DFT results

- Y2MgPd2 [P4/mbm]: PBE average volume per atom 22.6 Å^3/atom
- tetragonal TbFe2C2 [I4/mmm, tetragonal]: r²SCAN average volume per atom 11.2 Å^3/atom
- tetragonal ordered Mg1.5Hg0.5Pd [P4/mmm, tetragonal]: r²SCAN average volume per atom 17.2 Å^3/atom
- antifluorite K2Te, under 3 GPa pressure: PET-OMat-S (machine-learned potential) average volume per atom 39.6 Å^3/atom; vs experiment: K2Te (Fm-3m) at ambient pressure: volume = 46.50 Å³/atom (diffraction)
- hexagonal BaPd3Ga2 [P6/mmm, hexagonal]: r²SCAN average volume per atom 19.3 Å^3/atom
- hexagonal YSc3B8 [P6/mmm, hexagonal]: PBEsol average volume per atom 10.4 Å^3/atom
- tetragonal ordered Zr0.5Ti0.5Os [P4/mmm, tetragonal]: r²SCAN average volume per atom 16.1 Å^3/atom
- tetragonal V2OS2 [I4/mmm, tetragonal]: r²SCAN average volume per atom 17.3 Å^3/atom
- face-centered cubic Au, (001) plane strained biaxially by +1%: EAM (force field) average volume per atom 17.0 Å^3/atom; vs experiment: unstrained Au (Fm-3m): volume = 16.96 Å³/atom (diffraction)
- trigonal Na20Sr6P3 [P-3, trigonal]: r²SCAN average volume per atom 39.7 Å^3/atom
- triclinic NbMoO5 [P-1, triclinic]: r²SCAN average volume per atom 13.5 Å^3/atom
- trigonal ZrSiTe [P-3m1, trigonal]: rev-vdW-DF2 average volume per atom 23.1 Å^3/atom; vs experiment: ZrSiTe (P4/nmm): volume = 21.58 Å³/atom (diffraction)